First-principles data

compound; space group; system; method; calculated largest gap near E_F [eV]; calculated energy gap between occupied and unoccupied states [eV]; experimental value
ordered Sn0.5Ge0.5O2; #65; neutral Sn antisite on the Ge site, 24-atom supercell; PBE0+D3(BJ); 3.942; 3.942; -
Ga2AlIn3P3As3; #157; neutral P antisite on the As site (next to 1 Al and 3 In), 36-atom supercell; PBE0; 1.709; 1.709; -
PbSi4Ge5; #82; neutral O interstitial, 30-atom supercell; B3LYP; 1.364; 1.364; -
ordered Mg0.25Cd0.5Zn0.25S; #156; neutral Cd monovacancy (site 1 of 2), 32-atom supercell; PBE+D3(BJ); 1.652; 0.000; -
ordered Si0.25Ge0.75O2; #5; neutral Ge self-interstitial, 24-atom supercell; HSE06@PBE; 3.762; 3.762; -
2H-MoTe2; P63/mmc; neutral H interstitial, 24-atom cell; MS2; 0.598; 0.000; undoped MoTe2 (2H, P63/mmc): band gap 1.0 eV
HfSnGe2O8; Cmm2; neutral O vacancy (site 2 of 4), 24-atom cell; DFT (PBEsol); 1.137; 1.137; -
ordered AlP0.25As0.75; #38; Hg replacing Al (next to 2 As and 2 P), 1 in every 32 substituted; DFT (PBEsol); 1.135; 0.000; -
AlGa5P3As3; #6; neutral As self-interstitial, 24-atom supercell; DFT (PBE); 0.470; 0.000; -
LiH; #166; Zn replacing Li, -2.4% biaxial strain in the (111) plane, 1/16 doping; r2SCAN meta-GGA; 3.260; 0.000; -
ordered MgSn0.5Ge0.5O3; #146; neutral Sn antisite on the Ge site, 40-atom supercell; HSE06@PBE; 4.894; 4.894; -
ordered In0.125Ga0.625Sc0.25N; #111; -; DFT (PBE); 2.194; 2.194; -
CdZn3S2Se2; Cm; under +2.4% of biaxial strain in the (11-20) plane (on the ordered crystal's own axes); r²SCAN+D3(BJ); 1.569; 1.569; -
Cs3ScV2O8; P-3m1; -; r²SCAN0; 5.663; 5.663; -
Al2InN3; #156; Ga replacing Al (site 1 of 4), 1 in every 12 substituted; HSE06@PBE; 1.639; 1.639; -
ZnHgSiSe4; #82; -; HSE06@PBE; 1.925; 1.925; -